triclinic Ce1 I2 S2 in P-1, No. 2
functional: r2SCAN+rVV10
V/N: 34 Å³ per atom

La2Pd9Ga in Cmmm
functional: DFT (r2SCAN)
V/N: 18 Å³ per atom

rhombohedral Au1 Br1 Rb2 in R3m, No. 160
functional: PET-OMat-S (machine-learned potential)
V/N: 44 Å³ per atom

tetragonal ordered In0.75Ga0.25Te in I-42m, No. 121
functional: DFT (r2SCAN)
V/N: 32 Å³ per atom

BaPbAu2As2 in P-3m1, -0.8% biaxial strain in the (11-20) plane
functional: DFT (PBEsol)
V/N: 24 Å³ per atom

monoclinic C8H6S2 in P21/c, No. 14, +1.5% uniaxial strain parallel to [001]
functional: HSE06+D3
V/N: 12 Å³ per atom
experimental value: unstrained C8H6S2 (P21/c): volume 11.85 Å³/atom (173 K, diffraction)

trigonal In1 Mg1 Sc1 in P3m1, No. 156
functional: DFT (r2SCAN)
V/N: 22 Å³ per atom

orthorhombic Hf1 Re1 Ta1 in Imma, No. 74
functional: DFT (r2SCAN)
V/N: 18 Å³ per atom